First-principles data

Compound, Space group, Case, Method, Remark, Result, observed
Lu2Ru2O7, Fd-3m, "(110) surface, ending in half a plane of O over half a plane of LuRu, half a plane of O and LuRuO3", r2SCAN meta-GGA, -, direction-averaged surface stress (tensile positive) 1.4 N/m, -
F14Mg3Sr4, "P-62m, #189", -, r2SCAN meta-GGA, -, powder d_eff 0.02 pm/V; largest second-harmonic generation d coefficient for all-parallel polarisations 0.03 pm/V; Miller's delta 0.015 pm/V, -
BiHf2NaO6, "R3, #146", -, HSE06 hybrid DFT, -, computed band gap Eg 4.43 eV, -
Au2LuO6Sc, "P2/m, #10", ε_biax = +4.5% in the (100) plane, r2SCAN meta-GGA, -, lattice parameter along the a axis 6.320 Å; unit-cell edge length b 3.373 Å; c lattice constant 6.899 Å; mass density 8.226 g/cc; average nearest-neighbor distance ⟨dNN⟩ 2.062 Å; min. O–1NN distance 1.967 Å, -
MoSi2Ti3, "Fmm2, #42", under uniaxial strain of +2% in the [010] direction, GGA-PBEsol, -, lowest q = 0 optical phonon frequency ν_opt (minus sign if imaginary) 162.8 cm^-1, -
Ni4Sb4Ti2Zr, "I-42m, #121", -, r2SCAN with spin–orbit coupling, -, spin splitting of the valence band 0.00 meV; energy separation of the spin-split conduction bands 0.00 meV, -
rutile O2Sn, "P4_2/mnm, #136", V_O-Nb_Sn complex, HSE06 hybrid DFT, -, pairing energy (positive = bound) for Fermi level at the valence band maximum -0.56 eV; pairing energy (positive = bound) for Fermi level in the middle of the gap -0.56 eV; pairing energy (positive = bound) for Fermi level at the conduction band minimum -0.23 eV; pairing energy (positive = bound) for neutral defects -0.23 eV, -
Pd14RhSn, "Amm2, #38", -, r2SCAN meta-GGA, -, average atomic basin volume of rhodium from Bader analysis 15.3 Å^3; average atomic basin volume of palladium from Bader analysis 15.2 Å^3; average atomic basin volume of tin from Bader analysis 14.6 Å^3, -
GdLu3S6, P21/m, -, r2SCAN meta-GGA, -, maximum phonon frequency 357 cm^-1; highest LO phonon frequency at Γ 355 cm^-1; centroid of the phonon DOS 187 cm^-1; TD derived from the average phonon frequency 358 K; width of the widest forbidden frequency range between phonon bands 16 cm^-1; zero-point vibrational energy 34.7 meV per atom, -
F7PSr, "P-1, #2", -, r2SCAN meta-GGA, -, density of states effective mass for electrons 0.61 mₑ; conduction band effective density of states Nc at 300 K 1.2e+19 per cm³; gap to the next-higher conduction band 1.54 eV; hole effective mass mh* 3.2 mₑ; mh* (DOS) 11 mₑ; effective density of states in the valence band at 300 K 8.9e+20 per cm³, -
FeS4Sc2, "I4_1/amd, #141", -, GGA-PBEsol, -, electronic density of states near the Fermi level (within about 0.4 eV) 0.516 states/eV per atom; spin polarisation near the Fermi level -94.95 %; highest spin magnetic moment among all atomic sites 3.167 Bohr magnetons, -
B2FeRu5Sc2, "P4/mbm, #127", -, HSE06 hybrid DFT, -, computed band gap Eg 0.00 eV, -
pseudowollastonite-type GeO3Sr, -, O 1s core level, HSE06 hybrid DFT, -, BE relative to the VBM 526.90 eV, -
AgAuBr5, "C2/m, #12", -, GGA-PBEsol, -, computed band gap Eg 0.00 eV, -
Cu2GeSnY2 (11-20) surface, "P3m1, #156", t_film = 8.7 Å, HSE06 hybrid DFT, doubtful: it includes the strain energy of another functional's geometry, surface formation energy 1.39 J/m2, -
Fm-3m CeO2(111) on top of Pnma YCuS2(001), -, -, r2SCAN+rVV10, -, ideal work of separation 0.60 J/m2; d_min (film–substrate) 1.92 Å; interfacial dipole shift -0.03 eV, -
amorphous Ge35Sb21S31Te13, -, -, r2SCAN+rVV10, a learned potential made the glass, harmonic vibrational heat capacity per unit mass at 500 K 0.314 J g⁻¹ K⁻¹; harmonic vibrational heat capacity per unit mass at 600 K 0.316 J g⁻¹ K⁻¹, -
C12H18FeO6Sn, "P-1, #2", -, r2SCAN+rVV10, -, convex hull distance ΔE_hull 180 meV per atom; cohesive energy 4.62 eV/atom; mass density 1.85 g/cc; formation energy per atom including spin-orbit coupling -0.409 eV/atom, -
GeNb2V3, "P6_3/mmc, #194", -, r2SCAN meta-GGA, -, ε′(633 nm) -3.7; dielectric loss factor ε″ at 633 nm wavelength 28, -
MnP-type PdGe, Pnma, -, r2SCAN meta-GGA, -, avg. on-site spring constant k of Pd 118 N/m; avg. on-site spring constant k of Ge 124 N/m, -
BiLaPd2, "P6_3/mmc, #194", -, r2SCAN meta-GGA, -, volume 23.0 Å³ per atom, -
Cr3O12Tl2, "Pbcn, #60", -, r2SCAN meta-GGA, -, formation enthalpy -1.45 eV/atom, -
Zn2SSe, I-42d, +0.5% biaxial strain in the (110) plane, r2SCAN+D4, -, volume 21.0 Å³ per atom, -
GaH4InNa2, "Amm2, #38", under uniaxial strain of +0.8% in the [001] direction, PBEsol+D3, -, volume 15.6 Å³ per atom, -
O3PbV, "P2_1/m, #11", FM, mBJ, -, total magnetic moment per atom 0.20 μ_B/atom, -
Al5P3S3, "Pmm2, #25", positive charge carriers (holes), HSE06 with spin–orbit coupling, -, thermopower at 300 K for a doping level of 1e+18 cm⁻³ 629 μV K⁻¹; thermopower at 300 K for a doping level of 1e+19 cm⁻³ 431 μV K⁻¹; thermopower at 300 K for a doping level of 1e+20 cm⁻³ 235 μV K⁻¹; thermopower at 300 K for a doping level of 1e+21 cm⁻³ 49 μV K⁻¹, -
BaIr2Si2, "Fddd, #70", -, r2SCAN meta-GGA, -, interband ε2 averaged over 800–2500 nm 25, -
EuAsO4, I41/amd, -, r2SCAN meta-GGA, -, volume 13.8 Å³ per atom, "volume = 13.62 Å³/atom (295 K, diffraction)"
AgBiMo2O8, "I-4, #82", -, r2SCAN meta-GGA, -, energy separation between the two highest valence bands 0.04 eV, -
CaLa2Te3, P-3m1, -, r2SCAN+rVV10, -, imaginary part of the dielectric constant due to interband transitions at 0.5 eV 4.2; imaginary part of the dielectric constant due to interband transitions at 0.75 eV 16; imaginary part of the dielectric constant due to interband transitions at 1 eV 17; imaginary part of the dielectric constant due to interband transitions at 1.25 eV 5.5; imaginary part of the dielectric constant due to interband transitions at 1.5 eV 2.9; imaginary part of the dielectric constant due to interband transitions at 2 eV 3.4, -
B2NbW, "Pmc2_1, #26", -, r2SCAN meta-GGA, -, Nb 4d orbital occupancy per atom 4.2; normalized first moment of the occupied Nb 4d projected density of states about EF -3.84 eV; W 5d orbital occupancy per atom 4.8; normalized first moment of the occupied W 5d projected density of states about EF -3.87 eV; B 2p orbital occupancy per atom 2.5; normalized first moment of the occupied B 2p projected density of states about EF -5.34 eV, -
BaBi2Sn (010) surface, "Cmcm, #63", t_film = 12.3 Å, MACE-MPA-0 (machine-learned potential), -, surface formation energy 0.37 J/m2, -